KTl2VO4 in P21/m by r2SCAN+rVV10 → mean atomic volume 19.1 Å³ per atom
CrBSe3 in P63/m by PBE → mean atomic volume 20.0 Å³ per atom
tetragonal In4MgLi in #123 by PBE → mean atomic volume 23.9 Å³ per atom
rock-salt MgSe in Fm-3m by PBE → mean atomic volume 20.8 Å³ per atom
cubic Ag6BaO8 in #225 by r2SCAN → mean atomic volume 17.3 Å³ per atom
tetragonal AuSrSi3 in #107 by r2SCAN → mean atomic volume 19.4 Å³ per atom
rhombohedral Zn3Li2NaP3 in #160 by r2SCAN → mean atomic volume 15.9 Å³ per atom
rhombohedral Ca8K2O9 in #166 by r2SCAN → mean atomic volume 16.3 Å³ per atom
orthorhombic PdTl2Se2 in #65 by r2SCAN+rVV10 → mean atomic volume 25.6 Å³ per atom
rhombohedral rubidium tribromoplumbate (RbPbBr3) in #148 by r2SCAN+rVV10 → mean atomic volume 40.1 Å³ per atom
hexagonal Cu2La3Si4 in #189 by r2SCAN+rVV10 → mean atomic volume 21.3 Å³ per atom
LaYO3 in P-6m2 by LDA → mean atomic volume 19.8 Å³ per atom
LiBePO4 in Pna21 by r2SCAN → mean atomic volume 9.9 Å³ per atom
trigonal Pu2Lu3B4 in #164 by PBE → mean atomic volume 15.9 Å³ per atom
hexagonal Rh3TmB2 in #191 by r2SCAN → mean atomic volume 12.9 Å³ per atom
delafossite silver indium oxide, at 16 gigapascals by PBE → mean atomic volume 13.8 Å³ per atom [measured: AgInO2 (R-3m) at ambient pressure: volume 14.63 Å³/atom (diffraction)]
tetragonal Ru2YSi2 in #139 by PET-OMAD-S (machine-learned potential) → mean atomic volume 16.2 Å³ per atom
NaSmGeS4 in P21 by r2SCAN → mean atomic volume 24.9 Å³ per atom
monoclinic potassium trifluoroberyllate (KBeF3) in #4 by r2SCAN+rVV10 → mean atomic volume 13.0 Å³ per atom
orthorhombic AlTlMg2Cl8 in #65 by PET-OMat-S (machine-learned potential) (remark: doubtful: it relaxed to a cell whose proportions differ from the given one's by over 8%) → mean atomic volume 29.3 Å³ per atom
AgBi3S5 in C2/m by PBEsol → mean atomic volume 24.0 Å³ per atom [measured: volume 24.46 Å³/atom (diffraction)]
orthorhombic RhRuLi4Si3 in #44 by r2SCAN → mean atomic volume 15.8 Å³ per atom
orthorhombic sodium metatantalate (NaTaO3) in #62 by MACE-MPA-0 (machine-learned potential) (remark: doubtful) → mean atomic volume 13.5 Å³ per atom [measured: volume 11.74 Å³/atom (diffraction)]
Li2Ho3F11 in P1 by r2SCAN → mean atomic volume 12.9 Å³ per atom
rhombohedral TiZrC in #160 by r2SCAN → mean atomic volume 15.2 Å³ per atom
cubic PbMg3Se4 in #215 by LDA → mean atomic volume 28.1 Å³ per atom
ZrSiN2O in Cc by MACE-MPA-0 (machine-learned potential) → mean atomic volume 15.6 Å³ per atom
hexagonal TaInS2 in #187 by r2SCAN → mean atomic volume 20.9 Å³ per atom
NiAs-type SnCu in P63/mmc by vdW-DF2 → mean atomic volume 22.1 Å³ per atom [measured: volume 19.33 Å³/atom (diffraction)]
triclinic NbS2IBr in #2 by r2SCAN+rVV10 → mean atomic volume 26.6 Å³ per atom
YGaN2 in P-4m2, +1.5% biaxial strain in the (110) plane by PW91 → mean atomic volume 15.2 Å³ per atom
trigonal MnLiGeF7 in #143 by r2SCAN+rVV10 → mean atomic volume 11.2 Å³ per atom